SevenNet-l3i5 (machine-learned potential) gives MnFeGa (Pnma) a volume of 12.6 Å³/atom.

SOGGA predicts that Sb3As (R-3m) (remark: doubtful: it relaxed to a cell whose proportions differ from the given one's by over 8%) has a volume of 27.3 Å³/atom.

EAM (force field) gives FeNi5 (Cmmm) (+3% uniaxial strain along [001]) a volume of 11.1 Å³/atom.

DFT-r2SCAN gives Ta5Fe (P4/mmm) a volume of 16.9 Å³/atom.

DFT-PBEsol predicts that FeCoCd (P3m1) has a volume of 13.5 Å³/atom.

r2SCAN+rVV10 predicts that ZnBr2 (I41/acd) has a volume of 28.6 Å³/atom. In the lab, it shows a volume of 29.42 Å³/atom (diffraction).

r2SCAN+rVV10 gives Nb3MoTe8 (Pm) a volume of 26.9 Å³/atom.

DFT-PBEsol gives moganite (SiO2) a volume of 13.0 Å³/atom. Experimentally, it has a volume of 12.67 Å³/atom (298 K, diffraction).

r2SCAN+rVV10 predicts that CaIr2P2 (P3221) has a volume of 17.7 Å³/atom. As measured, it has a volume of 17.74 Å³/atom (diffraction).

DFT-r2SCAN gives SrMgAu2Si2 (P-3m1) a volume of 20.3 Å³/atom.

r2SCAN+rVV10 gives Y4ZnSe2 (C2/m) a volume of 25.9 Å³/atom.

DFT-PBEsol gives KSr2O6I (R-3) (ε_biax = -1.5% in the (11-20) plane) a volume of 15.1 Å³/atom.

DFT-r2SCAN gives Sr3Ga3Al (C2/m) a volume of 28.0 Å³/atom.

DFT-r2SCAN gives PdAl2 (I4/mmm) a volume of 14.9 Å³/atom.

rVV10 gives CdSbI (P21/m) a volume of 39.3 Å³/atom.

r2SCAN+U gives KAg2FeV2O8 (P-3) a volume of 13.5 Å³/atom.

DFT-r2SCAN predicts that Sr2Ag4Zn3Sn (P-4m2) has a volume of 22.5 Å³/atom.

BEEF-vdW predicts that La2NiCu3 (Pmm2) has a volume of 21.0 Å³/atom.

DFT-HSE06 gives Sc3InAl2N6 (Amm2) (-1.2% [010] uniaxial strain) a volume of 10.6 Å³/atom.

DFT-r2SCAN gives Hg2SnSe4 (I-4) a volume of 29.0 Å³/atom. Experiment gives it a volume of 27.55 Å³/atom (diffraction).

DFT-r2SCAN gives a random solid solution of Ag1−xHfx (x = 0.75) (P63/mmc) a volume of 20.9 Å³/atom.

PBEsol+D3 gives ZnCdSi2As4 (I-4) a volume of 22.1 Å³/atom.

DFT-PBEsol predicts that Au4Cu (I4/mmm) has a volume of 15.9 Å³/atom.

r2SCAN+rVV10 predicts that Cu7Te2 (P-3m1) (non-spin-polarized) has a volume of 16.1 Å³/atom.